Computed values

According to r2SCAN meta-GGA, MnPd5P [No. 123] has a V/N of 14.9 Å³ per atom.
According to DFT (PBEsol), B1 SrS ((111) in-plane biaxial strain of +1.5%) has a lowest q = 0 optical phonon frequency ν_opt (minus sign if imaginary) of 175.4 cm⁻¹, an average high-frequency dielectric constant of 4.812, a Tr(κL)/3 at 300 K of 10.87 W/m-K, a κph(300 K) perpendicular to the c axis of 10.73 W/m-K, a lattice thermal conductivity parallel to c (300 K) of 11.13 W/m-K and a mean phonon thermal conductivity κph at 300 K, excluding phonon-isotope scattering of 10.95 W/m-K. In experiments on unstrained SrS (rock-salt, Fm-3m), the electronic permittivity is 4.36.
At the r2SCAN meta-GGA level, BaZnGa [No. 194] (spin polarisation off) shows an elastic shear modulus of 15 GPa and a Young modulus of 39 GPa.
According to DFT (PBE), a sheet of SnBiSbTe4 has a unit-cell edge length a of 4.402 Å and a thickness between the outermost atoms of 11.21 Å.
According to r2SCAN meta-GGA, MgIrCuBe [No. 216] has a total magnetic moment per atom of 0.00 Bohr magnetons per atom.
According to spin-polarised G₀W₀@HSE06, FeSbO4 [I41md] (start: HSE06) has an E(lowest unoccupied d) − E_CBM (G₀W₀/HSE06) of 0.60 eV.
According to r2SCAN+D4, SiPH6I [Cm] (element: I) has a principal EFG component Vzz at I of 62.03 10²¹ V/m², an iodine quadrupole asymmetry parameter of 0.01, a quadrupole coupling constant (QCC) of iodine-127 of 1031.9 MHz and a highest ¹²⁷I nuclear quadrupole resonance (NQR) frequency of 309.6 MHz.
At the DFT (PBEsol) level, cubic CdSe [No. 216] shows a V/N of 28.2 Å³ per atom. Experimentally, CdSe (P63mc) has a volume of 28.05 Å³/atom (diffraction).
At the DFT (PBEsol) level, Li2NiSi [No. 216] shows an electron-phonon resistivity at 300 K along the direction of highest conductivity of 7.36 μΩ cm, a resistivity anisotropy ρ_max/ρ_min of 1.00, a Ziman resistivity ρe-ph at T = 77 K of 0.78 μΩ cm, a temperature coefficient of the phonon-limited resistivity at 300 K of 0.40 % per K, a τ_Drude(300 K) of 13.6 fs and a plasma frequency (PBEsol) of 6.99 eV.
At the r2SCAN+rVV10 level, Ni8GaSi [No. 83] shows a maximum atomic magnetic moment μ_max of 0.39 μB, a volume magnetization μ0M of 0.30 T, an abs((N_↑ − N_↓)/(N_↑ + N_↓)) at EF of 46 % and a lowest energy among non-FM spin configurations, referenced to FM of 5.9 meV per magnetic atom.
At the PBE+D3(BJ) level, In4Ga4SSe7 [No. 156] ((0001) in-plane biaxial strain of -0.75%) shows an electron effective mass m* of 0.11 mₑ.
At the r2SCAN meta-GGA level, Cs2Ni(PO4)(OH) [P21/m] shows a computed energy gap of 2.50 eV.
At the r2SCAN meta-GGA level, BeAlF5 [No. 150] shows an optical dielectric constant of 1.79.
At the r2SCAN+rVV10 level, La2Os2I [P-6m2] shows a total magnetic moment per atom of 0.00 Bohr magnetons per atom.
At the r2SCAN+rVV10 level, Sr2PtGaGe2 [No. 156] shows a crystal density of 6.66 g/cm^3, an E_coh of 4.32 eV/atom and a density of states at the Fermi level of 0.222 per eV per atom.
At the PET-OMat-S (machine-learned potential) level, Sc3TiN4 [Pm-3m] shows a S-wave velocity of the polycrystalline material of 6.035 km s⁻¹ and a Debye temperature from elastic wave velocities of 891.2 K.
At the PET-OMAD-S (machine-learned potential) level, LiRuIn2 [No. 225] shows a G_VRH of 43.12 GPa, an E_VRH of 113.7 GPa, an elastic constant C11 of 130.4 GPa, an elastic constant C12 of 90.80 GPa, an elastic constant C44 of 72.10 GPa and an isotropic Poisson ratio (VRH) of 0.318.
At the HSE06@PBE level, thenardite (Na2SO4) [Fddd] shows a computed minimum direct energy gap of 7.422 eV.
According to vdW-DF-C09, TiCrN2 [No. 123] (superlattice with 1/1 periodicity) (remark: doubtful: it includes the strain energy of another functional's geometry) has a formation energy from the elements of -1.54 eV/atom.
According to HSE06@PBE, Y2InGaS6 [No. 187] (1.5 GPa) has a computed energy gap of 1.30 eV.
At the r2SCAN meta-GGA level, Pa2Ru2Sn [P4/mbm] shows a crystal density of 12.61 g/cm^3, a signed distance to the hull of all other phases (positive above) of -12 meV/atom, an E_coh of 6.33 eV/atom and a density of states at the Fermi level of 0.78 per eV per atom.
At the DFT (PBEsol) level, NbVN2 [No. 187] shows a formation energy from the elements of -1.23 eV/atom.
At the PBE0 level, Li3AlF6 [No. 225] shows a formation energy from the elements of -3.20 eV/atom. Experimentally, Li3AlF6 (C2/c) has a formation enthalpy of -3384 kJ/mol (298 K, NIST-JANAF thermochemical tables).
At the HSEsol level, ordered AlAs0.5P0.5 [No. 26] shows a computed energy gap of 2.29 eV.
At the r2SCAN+rVV10 level, RaCd2As2 [No. 164] shows an electron effective mass m* of 0.07 mₑ.
According to r2SCAN meta-GGA, K2Pb2Si2O7 [No. 164] has a crystal density of 5.19 g/cm^3, a signed distance to the hull of all other phases (positive above) of -52 meV/atom and an E_coh of 5.14 eV/atom.
According to r2SCAN meta-GGA, LiNbO3-type MgTiO3 [R3c] has a highest piezoelectric coupling k² for thickness-longitudinal vibration of 14.6 %, a maximum longitudinal piezoelectric coefficient d33 of 18.7 pC/N, a largest e33 over all crystal orientations of 2.87 C/m², a maximum effective transverse piezoelectric coefficient e31,f of 2.28 C/m², a maximum longitudinal piezoelectric voltage coefficient of 73.4 mV m/N and a maximum piezoelectric energy-harvesting FOM (e31,f)²/(ε_0ε_r) of 22.0 GPa.
According to r2SCAN+rVV10, HgSi2O4 [P6/mmm] has a V/N of 15.3 Å³ per atom.
At the r2SCAN+U+rVV10 fit to orders level, MnBr2 [No. 2] (transition: Curie) shows a Curie–Weiss temperature ΘCW from exchange parameters fitted to magnetic orderings of -55 K, a magnon bandwidth from energy mapping of 18 meV and a Dsw (energy-mapping method) of 18 meV Å². Experiment gives MnBr2 (P-3m1) a Curie-Weiss temperature of -2 K.
At the r2SCANh level, In2AlIrS6 [No. 146] shows a formation energy from the elements of -0.82 eV/atom.
According to r2SCAN meta-GGA, NiTiF6 [No. 148] has a maximum atomic magnetic moment μ_max of 1.73 μB, a volume magnetization μ0M of 0.00 T and a lowest energy among non-FM spin configurations, referenced to FM of -4 meV per magnetic atom.
According to HSE06 hybrid DFT, In2S3 [R-3c] has a formation energy from the elements of -0.65 eV/atom. Experimentally, In2S3 (I41/amd) has a formation enthalpy of -82.8 kcal/mol, or -0.718 eV/atom (Knudsen mass spectrometry).